## VNb3Mn2O12 (#7)
r2SCAN+U results
distance to the convex hull: 9 meV atom⁻¹
density ρ: 5.11 g/cm3

## ZrK2Ge2O6 (#12)
DFT-HSE06 results
calculated band gap: 4.8 eV

## TaCs3Se4 (#62)
DFT-HSE06 results
calculated smallest direct gap: 3.31 eV
bandgap calculated with spin–orbit coupling (SOC): 3.26 eV
calculated spin-orbit-corrected direct band-gap energy: 3.26 eV

## InGa4NAs4 (R3m), neutral N vacancy, 40-atom cell
DFT-HSE06 results
remark: doubtful
cell spin magnetic moment: 0.250 Bohr magnetons
highest spin magnetic moment among all atomic sites: 0.009 Bohr magnetons

## ZrNaCs2Br6 (#225)
DFT-HSE06 results
calculated band gap: 1.4 eV

## Sn2In2RbCl7 (#44)
DFT-HSE06 results
calculated smallest direct gap: 2.36 eV
bandgap calculated with spin–orbit coupling (SOC): 2.21 eV
calculated spin-orbit-corrected direct band-gap energy: 2.21 eV

## cubic FeBaO3
r2SCAN+U results
ε′(633 nm): 1.9
imaginary relative permittivity (2nk) at 633 nm: 6.2

## Ba3NF3 (#11)
DFT-r2SCAN results
effective mass of holes in the b direction: 1.9 mₑ
hole effective mass along the a axis: 7.9 mₑ

## bixbyite In2O3 (Ia-3), Hf on In's site next to interstitial F
DFT-HSE06 results
remark: Hf_In–F_i can rearrange into a lower defect; F_i can rearrange into a lower defect
binding energy of the complex for (Hf_In-F_i)• formed from Hf_In• + F_i× (positive if bound): 0.48 eV
binding energy of the complex for (Hf_In-F_i)× formed from Hf_In• + F_i′ (positive if bound): 0.76 eV

## VTeSe (C2/m)
DFT-r2SCAN results
T_N: 177 K
T_MFA: 597 K
Weiss temperature: 594 K
total magnon bandwidth W_mag: 479 meV

## GeSe (R3m)
DFT-HSE06 results
calculated smallest direct gap: 0.86 eV
experiment: GeSe (Pnma): smallest direct gap = 1.15 eV (single crystal, room-temperature absorption)

## BaSi6ON8 (Imm2), Si vacancy, site 4d at 0 0.34 0.46
DFT-HSE06 results
E(3−/4−) - E_VBM: 2.51 eV
E_CBM - E(3−/4−): 3.11 eV

## calcium bromapatite (Ca5P3O12Br)
DFT-r2SCAN results
electron effective mass m*: 0.52 mₑ

## T′-lanthanum cuprate
DFT-r2SCAN results
lanthanum electric field gradient (V_zz): -2.23 ×10²¹ V/m²
asymmetry parameter η of the La EFG tensor: 0.00
magnitude of C_Q(La): 11.1 MHz
maximum lanthanum nuclear quadrupole resonance (NQR) frequency: 2.38 MHz
copper electric field gradient (V_zz): -3.89 ×10²¹ V/m²
asymmetry parameter η of the Cu EFG tensor: 0.00

## CaS2O7 (P-1)
DFT-r2SCAN results
electron polaron coupling constant α: 3.41
electron-polaron binding energy E_b: 197 meV
conduction-band polaron mass: 1.4 mₑ
average LO phonon energy: 55 meV

## Ga2Hf4GeC (#164)
DFT-PBEsol results
cell volume per atom: 17 Å³/atom

## NiCoHf4As2 (#6)
DFT-r2SCAN results
cell volume per atom: 17 Å³/atom

## TiCu2Sn (P4/mmm)
DFT-r2SCAN results
formation energy: -0.1 eV atom⁻¹

## CaSiTeO6 (#188)
MACE-MPA-0 (machine-learned potential) results
cell volume per atom: 12 Å³/atom

## C10H10O2S2 (C2/c)
r2SCAN+rVV10 results
calculated direct band gap: 3.781 eV

## Ge7Sn (P-43m)
optB88-vdW results
remark: doubtful: it includes the strain energy of another functional's geometry
formation energy: 0.0 eV atom⁻¹

## Ti2Sc2GeSi (#99), neutral Ti vacancy, Ti-rich
DFT-r2SCAN results
formation energy without structural relaxation: 2.64 eV
change in total magnetic moment: 1.1 Bohr magnetons

## Co2Yb3H12 (#164)
DFT-r2SCAN results
volume-normalized absorption cross section of a small nanosphere in water (400–700 nm): 4.6 μm²/μm³
volume-normalized absorption cross section of a small nanosphere in water (700–1350 nm): 12 μm²/μm³

## LaPtAu4 (R3m)
DFT-r2SCAN results
5d orbital population per La atom (occupied states): 2.2
occupied La 5d band center relative to the Fermi level: -3.71 eV
4f orbital population per La atom (occupied states): 0.2
occupied La 4f band center relative to the Fermi level: -2.86 eV
5d orbital population per Pt atom (occupied states): 9.1
occupied Pt 5d band center relative to the Fermi level: -3.02 eV